Calculated properties

| crystal | space group | case | functional | V/N [A^3/atom] | observed |
|---|---|---|---|---|---|
| orthorhombic MnSeO4 | Pmn2_1 | - | r²SCAN+U | 13 | MnSeO4 (Pnma): volume 13.39 Å³/atom (diffraction) |
| BaTiO3 | R-3 | - | MACE-MPA-0 (machine-learned potential) | 15 | BaTiO3 (R3m): volume 12.84 Å³/atom (diffraction) |
| tetragonal Ga2Se2Te | I4_1md | ε_[001] = +0.5%, uniaxial | DFT-PBEsol | 28 | unstrained Ga2Se2Te (I41md): volume 28.26 Å³/atom (diffraction) |
| Li3MnPtO6 | C2 | - | DFT-r2SCAN | 10 | - |
| CrTeI | I41md | - | r²SCAN+rVV10 | 29 | - |
| triclinic La4Se7S | P1 | - | r²SCAN+rVV10 | 26 | - |
| trigonal Mg2O3H2 | P-3m1 | - | r²SCAN+rVV10 | 8 | - |
| monoclinic C8H20AuClN4O2 | C2/c | - | r²SCAN+rVV10 | 9 | - |